DFT results

When Cd1 Rh2 Se4 [Fd$\bar{3}$m, #227] is calculated with a Pourbaix diagram (r2SCAN+rVV10, with tabulated energies of ions and oxides), the highest atomic fraction in aqueous or gaseous species (excluding O and H atoms) at pH 1 over the potential range −0.7 to 0.7 V is 57 %, the volume of oxygen-bearing solid products relative to the original volume at the maximum Pourbaix decomposition energy (pH 1, −0.7 to 0.7 V) is 0.0 and the maximum Pourbaix decomposition energy at pH 1 from −0.7 to 0.7 V is 0.58 eV/atom.